{"formula": "SnAg3", "sg": "I4/mmm", "xc": "PBEsol + SOC", "total e–ph coupling constant": 0.37, "relative contribution of the three lowest phonon branches to λ [%]": 40, "superconducting T_c [K]": 0.00, "anisotropic superconducting transition temperature [K]": 0.10, "electronic specific heat coefficient γ including electron-phonon enhancement [mJ/(K² mol of formula units)]": 4.2, "DOS at E_F summed over both spin channels [per eV per atom]": 0.33, "observed": "SnAg3 (Pmmn): superconducting temperature 1.36 K"}
{"formula": "La4As3", "sg": "I-43d", "xc": "DFT (r2SCAN)", "total e–ph coupling constant": 0.89, "relative contribution of the three lowest phonon branches to λ [%]": 12, "superconducting T_c [K]": 5.5, "anisotropic superconducting transition temperature [K]": 5.8, "superconducting transition temperature from the McMillan formula [K]": 5.7, "Allen-Dynes superconducting critical temperature [K]": 5.9, "observed": "superconducting temperature 0.65 K (anti-Th3P4 type)"}
{"formula": "BaSn5", "sg": "P6/mmm", "xc": "PBEsol + SOC", "total e–ph coupling constant": 0.83, "relative contribution of the three lowest phonon branches to λ [%]": 33, "superconducting T_c [K]": 3.1, "anisotropic superconducting transition temperature [K]": 3.2, "superconducting transition temperature from the McMillan formula [K]": 3.3, "Allen-Dynes superconducting critical temperature [K]": 3.5, "observed": "electron–phonon coupling constant 0.65 (single crystal, by McMillan's formula, McMillan equation with mu* = 0.10), superconducting temperature 4.4 K (roughly, by magnetisation and heat capacity, on a single crystal)"}
{"formula": "ZrCu4Zn", "sg": "F-43m", "xc": "DFT (r2SCAN)", "total e–ph coupling constant": 0.12, "relative contribution of the three lowest phonon branches to λ [%]": 21, "superconducting T_c [K]": 0.00, "anisotropic superconducting transition temperature [K]": 0.00, "electronic specific heat coefficient γ including electron-phonon enhancement [mJ/(K² mol of formula units)]": 2.7, "DOS at E_F summed over both spin channels [per eV per atom]": 0.17}